First-principles data

Calculations on F substituting for S (F(S)) in AgCuIn2S4 (#121) with HSE06 hybrid DFT yield an E(+1/0) - E_VBM of 1.07 eV and an E_CBM - E(+1/0) of 0.01 eV.
Calculations on SnIrTe4 (#12) with r2SCAN+rVV10 yield a calculated energy band gap of an isolated layer of 0.00 eV.
Calculations on Fr2NaMoCl6 (#225) with r2SCAN+U+rVV10 yield a ⟨q_Bader⟩(Fr) of 0.88 e, a ⟨q_Bader⟩(Na) of 0.89 e, a ⟨q_Bader⟩(Mo) of 1.77 e and a ⟨q_Bader⟩(Cl) of -0.74 e.
With HSE06 hybrid DFT, we obtain for Ba2CuSi2O7 (#113) a magnitude of the largest Cu magnetic moment within atomic spheres of 0.77 Bohr magnetons.
Calculations on glassy Ge26Se40S34 with r2SCAN meta-GGA (remark: a learned potential made the glass) yield an ε(0) of 7.116.
With r2SCAN+D3(BJ), we obtain for ZrHf2S2Se4 (#156) a V/N of 24.4 Å3/atom.
With SevenNet-l3i5 (machine-learned potential), we obtain for neutral Ti on the Mn site (Ti(Mn)) in TiMn4Sn (#216) (24-site supercell, all Δμ = 0 relative to the elemental phases) a formation energy of 0.04 eV.
With r2SCAN+rVV10 shifted to the HSE06 gap, we obtain for Cs2PaI4Cl2 (#12) a refractive index n (λ → ∞) of 1.81, a clamped-ion dielectric permittivity ε(∞) of 3.28, a n at 589 nm of 1.85, an optical birefringence (λ → ∞) of 0.071, a Δn(589 nm) of 0.082 and an Abbe's number of 34.
With r2SCAN+rVV10, we obtain for Ba2ZnWO6 (#164) a magnetization M of 0.00 μB per atom.
Calculations on the (102) surface plane of Mg2GeSiN4 (#121) with r2SCAN meta-GGA yield a surface IP of 5.11 eV.
Calculations on NiPd (#166) with PET-OMat-S (machine-learned potential) yield a min. optical phonon freq. at Γ (imag. as negative) of 76.98 cm⁻¹.
Calculations on Ru2RhPt6 (#12) with r2SCAN meta-GGA yield a principal EFG component Vzz at the Ru site of 1.23 ×10²¹ V/m², an absolute value of eQV_zz/h at the ruthenium nucleus of 13.6 MHz and a max. NQR freq. (Ru) of 3.90 MHz.
With r2SCAN meta-GGA, we obtain for Na2ZrSeS2 (#12) a ΔE(VB1–VB2) of 0.00 eV.
With GGA-PBEsol, we obtain for TaHfMo2P4 (Amm2) (on the lattice of TaNbMo2P4) an electronic density of states near the Fermi level (within about 0.2 eV) of 0.289 states/eV per atom.
Calculations on CaYCu2 (#123) with r2SCAN meta-GGA yield a ⟨q_Bader⟩(Ca) of 1.29 e, a ⟨q_Bader⟩(Y) of 1.50 e and a ⟨q_Bader⟩(Cu) of -1.40 e.
Calculations on Mn2Mo3O8 (#186) with r2SCAN0 yield a unit-cell parameter a of 5.742 Å and a length of lattice vector c of 10.286 Å. When it is measured, a = 5.798, c = 10.271 Å (single crystal, 300 K, single-crystal X-ray diffraction).